Computed values

1. Pd3Ru3Ta2 [Pmmm]: DFT-r2SCAN formation energy -0.32 eV per atom
2. Ba3CaSi2O8 [P-3m1]: DFT-r2SCAN hydrostatic bulk modulus 91.0 GPa
3. VZrCN [P4/nmm]: MACE-MPA-0 (machine-learned potential) formation energy -1.03 eV per atom
4. I-43d Bi4Ge3O12(110) on F-43m CdSe(110): r2SCAN+rVV10 with HSE06 band edges valence offset (film less substrate) -1.45 eV
5. SnMnLa2Se5 [Cmc21]: r2SCAN+rVV10 gap slope with pressure -66.8 meV/GPa, theoretical gap slope with log volume 3.86 eV, theoretical least direct gap slope with log volume 3.32 eV, log moment slope with log volume 0.14, hydrostatic bulk modulus 57.8 GPa
6. PbLaCoSbO6 [Pc]: r2SCAN+U electrons per atom (filled shells, Pb 6s) 1.9, band centre from the valence band top (filled shells, Pb 6s) -5.62 eV, electrons per atom (filled shells, Pb 6p) 0.9, band centre from the valence band top (filled shells, Pb 6p) -3.48 eV, electrons per atom (filled shells, La 5d) 1.1, band centre from the valence band top (filled shells, La 5d) -3.38 eV
7. Gd2BaCl8 [C2/m]: r2SCAN+rVV10 mean Bader charge (Ba) 1.66 e, mean Bader charge (Gd) 2.13 e, mean Bader charge (Cl) -0.74 e
8. CuAl2O4 (copper(II) aluminate) [I41/amd]: r2SCAN+U formation energy -2.62 eV per atom; vs observed: CuAl2O4 (Fd-3m): formation enthalpy -1824 kJ/mol (powder, DSC of the reaction with CO)
9. U2NiO6 [P321], temperature: 300 K: r2SCAN+U lattice thermal conductivity (a) 4.9 W/(m K), lattice thermal conductivity (b) 4.9 W/(m K), lattice thermal conductivity (c) 7.3 W/(m K)
10. Fe5Ta3B2 [P4/mbm]: DFT-r2SCAN nearest neighbours (Fe–B) 2.09 Å, nearest neighbours (Ta–Fe) 2.52 Å, nearest neighbours (Ta–B) 2.53 Å
11. MnAgTe2 [P1]: r2SCAN+rVV10 magnetic moment 0.00 μB per atom
12. Cd4MgSe5 [I-4], electrons as charge carriers: HSE06 + SOC highest power factor over relaxation time (300 K) 1.5 ×10¹⁰ W/(m K² s), highest power factor over relaxation time (600 K) 4.1 ×10¹⁰ W/(m K² s), highest power factor over relaxation time (900 K) 7.4 ×10¹⁰ W/(m K² s)